Comparing methods with experiment: lattice constant a

LaOBiS2 (P4/nmm)
- calculated, r²SCAN+D3(BJ): 4.027 Å
- calculated, PBE+D3(BJ): 4.019 Å
- expt.: 4.065 Å (tetragonal layered, CeOBiS2 type, 300 K, synchrotron powder XRD)

Yb (Fm-3m)
- calculated, DFT (PBE): 5.224 Å
- calculated, hybrid DFT (HSE06): 5.601 Å
- calculated, PBE0: 5.51 Å
- calculated, rVV10: 5.107 Å
- calculated, DFT-LDA: 4.915 Å
- expt.: 5.46 Å (fcc, 298 K)

Ca2PI (R-3m)
- calculated, DFT (r2SCAN): 4.307 Å
- calculated, DFT (PBEsol): 4.248 Å
- calculated, DFT (PBE): 4.31 Å
- expt.: 4.31 Å (diffraction)

Rb2Zr3OF12 (R-3m)
- calculated, DFT (PBEsol): 7.717 Å
- expt.: 7.719 Å (diffraction)

HgRhF6 (R-3)
- calculated, DFT (r2SCAN): 5.147 Å
- expt.: 5.133 Å (LiSbF6 type)

KIO4 (I41/a)
- calculated, DFT-LDA: 5.601 Å
- calculated, r²SCAN+D4: 5.708 Å
- calculated, DFT (PBEsol): 5.753 Å
- calculated, PBE0: 5.816 Å
- calculated, DFT (r2SCAN): 5.745 Å
- expt.: 5.734 Å (tetragonal)
- expt.: 5.75 Å (tetragonal)
- expt.: 5.76 Å (H0_4 type)

NaSr4B3N6 (Im-3m)
- calculated, DFT (r2SCAN): 7.536 Å
- expt.: 7.568 Å (diffraction)

C15 PuNi2 (Fd-3m)
- calculated, DFT (PBEsol): 6.975 Å
- expt.: 7.15 Å (MgCu2 type)